- Hf4GaAlC2 [P-6m2, hexagonal]: r2SCAN meta-GGA density 10.58 g/cm³, energy above competing phases 26 meV/atom, cohesive energy 6.70 eV/atom, states at Fermi level 0.27 per eV per atom
- delafossite CuAlO2 [R-3m]: DFT (PBEsol) density 5.124 g/cm³, mean distance to the nearest neighbour 1.869 Å, lattice constant a 2.851 Å, lattice constant c 16.93 Å, mean distance from the Al site to its 6 nearest neighbours 1.908 Å; vs experiment: density 5.06 g/cm³ (delafossite), a = 2.854, c = 16.926 Å (delafossite, single crystal, hexagonal setting, single-crystal X-ray diffraction)
- FeCo2NiAl2 [P-3m1, trigonal]: r2SCAN meta-GGA density 6.83 g/cm³, energy above competing phases 13 meV/atom, cohesive energy 4.80 eV/atom, states at Fermi level 0.16 per eV per atom
- MnUNS [P4/nmm, tetragonal]: r2SCAN+rVV10 density 9.28 g/cm³, cohesive energy 5.67 eV/atom, states at Fermi level 0.94 per eV per atom